Simulation summary

evGW0@r²SCAN run on Ag2F6Pd (P-31m) finished: theoretical bandgap energy = 2.66 eV
GGA-PBEsol run on CoIr3 (Imm2), collinear up-up-down state finished: theoretical bandgap energy = 0.00 eV
G0W0@r²SCAN run on delta-CsI3Pb, using the r2SCAN-rVV10 relaxed structure finished: theoretical bandgap energy = 3.99 eV
HSE run on CsNa2NbO4 (I-42m), -3% biaxial strain parallel to (001), zero out-of-plane strain finished: theoretical bandgap energy = 5.56 eV
HSE run on ordered Ga0.2Al0.8N (Imm2) finished: theoretical bandgap energy = 4.36 eV
HSE run on orthorhombic Ag2CrO4 finished: theoretical bandgap energy = 2.48 eV; vs experiment: band gap = 1.76 eV (orthorhombic, powder, UV-vis diffuse reflectance)
LDA run on Ga2Al2N3P (P3m1), at 5 GPa finished: theoretical bandgap energy = 0.00 eV
PBEsol+DMFT run on Co2Ni3Pd3 (P2/m), uniaxial [010] strain of -2% finished: theoretical bandgap energy = 0.00 eV
HSE run on CdCu2SeSnTe3 (Cm) finished: theoretical bandgap energy = 0.68 eV
HSE run on Au3Rb3Sb2 (R-3m) finished: theoretical bandgap energy = 1.54 eV
HSE run on Ba2Na3NbP4 (P-3m1) finished: theoretical bandgap energy = 0.99 eV
HISS run on S5Se5Sn3Zr2 (Cm) finished: theoretical bandgap energy = 0.96 eV
HISS run on CGaTi3 (Cmcm) finished: theoretical bandgap energy = 0.00 eV
HSE run on InLaS3Zn (Pnma) finished: theoretical bandgap energy = 1.77 eV
LDA run on MgO (P4_2/mnm), uniaxial [110] strain of -1.5% finished: theoretical bandgap energy = 3.43 eV; vs experiment: unstrained MgO (rock-salt, Fm-3m): band gap = 7.8 eV (approximate)
r²SCAN run on AlLa2O4 (P2_1/c) finished: theoretical bandgap energy = 2.52 eV
r²SCAN run on Al4IrPt3Y2 (P-4m2) finished: theoretical bandgap energy = 0.00 eV
r²SCAN run on Ba2LuCu3O7 (Pmmm) finished: theoretical bandgap energy = 0.00 eV
HSE06+D3 run on CsO6ScSe2 (Pnma) finished: theoretical bandgap energy = 5.87 eV; vs experiment: optical gap = 5.2 eV (298 K, UV-vis diffuse reflectance)
r²SCAN run on ordered Hg0.5Mg0.5C2N2S2 (I-4) finished: theoretical bandgap energy = 2.84 eV
vdW-DF-C09 run on O3RuSr (Imma), (010) plane strained biaxially by +2% finished: theoretical bandgap energy = 0.00 eV; vs experiment: unstrained O3RuSr (Pnma): band gap = 0 eV (a metal, no gap)
HSE run on Cl8Hg2K2Pd (C2/m) finished: theoretical bandgap energy = 3.19 eV
HSE run on CaFe0.5Mg0.5Si2O6 (C2/c), chemically disordered alloy finished: theoretical bandgap energy = 3.81 eV
HSE run on Hf3InZn2 (P4/mmm), uniaxial [001] strain of -0.5% finished: theoretical bandgap energy = 0.00 eV